Calculated properties

Rb$_{2}$Pt(H$_{2}$O$_{2}$)(CN)$_{4}$ [C2/c, #15] by hybrid DFT (HSE06) -> calculated VBM–CBM gap 2.59 eV
Y2Co3Ge [R-3m] by DFT-PBEsol -> calculated VBM–CBM gap 0.00 eV
Sr4Pd4O11 [Pm] by hybrid DFT (HSE06) -> calculated VBM–CBM gap 0.88 eV
Ag2HgSnTeS3 [Cm] by GW (G₀W₀@HSE06) -> calculated VBM–CBM gap 0.92 eV
Cs$_{2}$Tl$_{2}$NiPdSe$_{4}$ [Pmm2, #25] by hybrid DFT (HSE06) -> calculated VBM–CBM gap 1.06 eV
La$_{6}$HgGe$_{2}$S$_{14}$ [P3, #143] by DFT (r2SCAN) -> calculated VBM–CBM gap 2.12 eV
Zn$_{5}$S$_{2}$Te$_{3}$ [I-4m2, #119] by HISS -> calculated VBM–CBM gap 2.54 eV
GaAlN$_{2}$ [P3m1, #156] by DD-r2SCANH with spin-orbit coupling -> calculated VBM–CBM gap 4.95 eV
Ca$_{2}$Cl$_{3}$F [Pmn2$_{1}$, #31] by hybrid DFT (HSE06) -> calculated VBM–CBM gap 6.35 eV
L12 ZnPt$_{3}$ [Pm-3m, #221], fixed CoPt$_{3}$ cell by hybrid DFT (HSE06) -> calculated VBM–CBM gap 0.00 eV
AgBeGaTe$_{3}$ [P2$_{1}$2$_{1}$2$_{1}$, #19] by hybrid DFT (HSE06) -> calculated VBM–CBM gap 1.99 eV
MnTe3 [P21/c] by hybrid DFT (HSE06) -> calculated VBM–CBM gap 0.00 eV
BaAg$_{6}$Se$_{4}$ [I4/mmm, #139] by hybrid DFT (HSE06) -> calculated VBM–CBM gap 0.21 eV
BaTeO3 [P21/m] by hybrid DFT (HSE06) -> calculated VBM–CBM gap 3.89 eV; vs measured: optical gap = 3.8 eV (from a Tauc plot for direct transitions, at an unstated temperature, by diffuse reflectance, on a powder)
NaTl$_{3}$Cu$_{4}$Te$_{2}$O$_{12}$ [C2/m, #12] by hybrid DFT (HSE06) -> calculated VBM–CBM gap 3.09 eV
TlCuHgS2 [P2/c] by hybrid DFT (HSE06) -> calculated VBM–CBM gap 0.93 eV